Calculated properties

orthorhombic rubidium gold iodide (Rb3AuI2) (Immm) by DFT (LDA) => volume 42.4 Å³ per atom
gamma-Ca2SiO4, silicon self-interstitial (Si_i) by r²SCAN with HSE06 band edges (remark: further charges may be stable) => zero phonon line (hole capture at charge +3) 3.15 eV, relaxation energy (hole capture at charge +3) 2.86 eV, mean phonon energy (hole capture at charge +3) 60 meV, lower bound on the Huang Rhys factor (hole capture at charge +3) 47.8, classical barrier to nonradiative capture (hole capture at charge +3) 0.01 eV
orthorhombic silver tin selenide (Ag8SnSe6) (Pmn21) by revPBE (remark: it relaxed far from the starting structure) => volume 25.3 Å³ per atom [experiment: volume 22.80 Å³/atom (diffraction)]
Li3Sc4Ni4Zn3Sb7 (Imm2), gap: HSE06, wavelength: 193, thickness: 500 by DFT-r2SCAN => computed Kane energy of the transition across the least direct gap 0.07 eV